Calculations on the (0001) surface of C40 CrSi2 (P6222) (12.6 Å film) with HSE yield a theoretical smallest valence-to-conduction band gap at the same k-point of 0.548 eV. In experiments on bulk CrSi2 (P6222), the smallest direct gap is 0.67 eV (optical absorption).
Calculations on CsKS (P42/mmc) with AM05 yield a theoretical smallest valence-to-conduction band gap at the same k-point of 2.142 eV.
Calculations on InGaAl8As4P6 (Pm) with GLLB-SC yield a theoretical smallest valence-to-conduction band gap at the same k-point of 2.445 eV.
Calculations on Ge2N2O (Cmc21) (+3% uniaxial strain along [010]) with revPBE0 yield a theoretical smallest valence-to-conduction band gap at the same k-point of 5.242 eV.
Calculations on BaC2 (barium carbide) (C2/c) with HISS yield a theoretical smallest valence-to-conduction band gap at the same k-point of 3.922 eV.
Calculations on CdZnS2 (P3m1) (-1% biaxial strain in the (0001) plane) with GGA-PBEsol yield a theoretical smallest valence-to-conduction band gap at the same k-point of 1.250 eV.
With r2SCAN0, we obtain for WO3 (P4/nmm) (+3% shear strain between [001] and [110]) a theoretical smallest valence-to-conduction band gap at the same k-point of 2.792 eV, an E_strain of 2.477 meV atom⁻¹ and a stress in shear of 1.931 GPa. Measurements on unstrained WO3 (P21/c) find a smallest direct gap of 3.5 eV (direct optical gap, photoelectrochemical).
With HSE03+SOC, we obtain for CsSnFBr2 (P21/m) (at 6 GPa) a theoretical smallest valence-to-conduction band gap at the same k-point of 3.472 eV.
With GLLB-SC, we obtain for ZrO2 (P42/nmc) a theoretical smallest valence-to-conduction band gap at the same k-point of 7.303 eV. When ZrO2 (tetragonal, P42/nmc) is measured, the smallest direct gap is 5.87 eV (film, nanostructure, 5 nm layers in Al2O3 nanolaminate, Al2O3 absorption subtracted, optical transmission and reflection).
Calculations on W3CrO12 (Cm) (at 15 GPa) with HSE yield a theoretical smallest valence-to-conduction band gap at the same k-point of 2.197 eV.
With HISS, we obtain for HgN2 (C2/m) a theoretical smallest valence-to-conduction band gap at the same k-point of 1.746 eV.
With HSE, we obtain for the (010) surface plane of KNa2P (Pmmn) (9.6 Å film) a theoretical smallest valence-to-conduction band gap at the same k-point of 0.932 eV.
Calculations on ordered SnTe0.125Se0.875 (Cm) (on the lattice of Sn8TeS7) with SOGGA (remark: doubtful: the gap is so narrow that the bands may be crossed or inverted) yield a theoretical smallest valence-to-conduction band gap at the same k-point of 0.488 eV.
Calculations on GeHfO3 (Pm-3m) with HSE yield a theoretical smallest valence-to-conduction band gap at the same k-point of 2.861 eV.
With HSE, we obtain for HfZr2TiO8 (C222) (-3% biaxial strain in the (010) plane) a theoretical smallest valence-to-conduction band gap at the same k-point of 4.979 eV.
With HSE, we obtain for ZnIn4As4S (R3m) a theoretical smallest valence-to-conduction band gap at the same k-point of 0.515 eV and a reciprocal of the direction-averaged inverse hole effective mass of 0.113 m_e.
With rVV10, we obtain for CClN (Imm2) a theoretical smallest valence-to-conduction band gap at the same k-point of 5.184 eV.
Calculations on Mg4HgS2Se3 (R3m) with HSE yield a theoretical smallest valence-to-conduction band gap at the same k-point of 1.690 eV.
Calculations on MgCdAgInS4 (Cm) (+1.8% shear strain between [001] and [010]) with HSEsol yield a theoretical smallest valence-to-conduction band gap at the same k-point of 1.428 eV and a median optical excitation energy of 6.859 eV.
Calculations on Ba4P2O (Cmce) (-0.5% biaxial strain in the (001) plane) with HSE yield a theoretical smallest valence-to-conduction band gap at the same k-point of 1.639 eV, an E_strain of 0.298 meV atom⁻¹ and an average in-plane stress (σxx + σyy)/2 (tensile > 0) of -0.307 GPa.
With r²SCAN, we obtain for BaCdH4F8 (F222) (on the lattice of SrCdH4F8) a theoretical smallest valence-to-conduction band gap at the same k-point of 6.830 eV.
Calculations on cotunnite-type lead bromide with DD-RSH-CAM yield a theoretical smallest valence-to-conduction band gap at the same k-point of 4.708 eV. Experiment gives PbBr2 (Pnma) an optical gap of 3.93 eV (8 K, two-photon excitation spectroscopy).
Calculations on KYIn2Cl6 (R3) (+3% shear strain between [1-100] and [0001]) with GGA-PBEsol yield a theoretical smallest valence-to-conduction band gap at the same k-point of 3.694 eV.
Calculations on α-carbon tetrafluoride (+1% biaxial strain in the (001) plane) with rVV10 yield a theoretical smallest valence-to-conduction band gap at the same k-point of 9.037 eV.
Calculations on the (11-20) surface plane of MgLuAlO4 (R3m) (6.7 Å film) with GGA-PBEsol yield a theoretical smallest valence-to-conduction band gap at the same k-point of 3.354 eV.
With DFT-LDA, we obtain for AlN (F-43m) (-1% biaxial strain in the (001) plane) a theoretical smallest valence-to-conduction band gap at the same k-point of 4.513 eV. Experiment gives AlN (F-43m) a smallest direct gap of 5.93 eV (film, spectroscopic ellipsometry).
With r²SCAN, we obtain for Ag2CdSiSSe3 (Cm) (+2% biaxial strain in the (001) plane) a theoretical smallest valence-to-conduction band gap at the same k-point of 0.912 eV.
Calculations on Pb2CaB6O12 (R-3) (-2.25% biaxial strain in the (0001) plane) with MS-PBEl yield a theoretical smallest valence-to-conduction band gap at the same k-point of 4.596 eV.
Calculations on 2H-Si0.5Ge0.5 (+2.4% shear strain between [11-20] and [0001]) with rSCAN yield a theoretical smallest valence-to-conduction band gap at the same k-point of 0.729 eV.
With HSE, we obtain for PtZnC4N4 (P42/mcm) a theoretical smallest valence-to-conduction band gap at the same k-point of 5.583 eV.
Calculations on In3GaSe3S (Cm) (+1% uniaxial strain along [001]) with HISS yield a theoretical smallest valence-to-conduction band gap at the same k-point of 1.636 eV.
With QSGW, we obtain for zinc blende magnesium telluride a theoretical smallest valence-to-conduction band gap at the same k-point of 4.489 eV. In experiments on it, the band gap is 3.6 eV.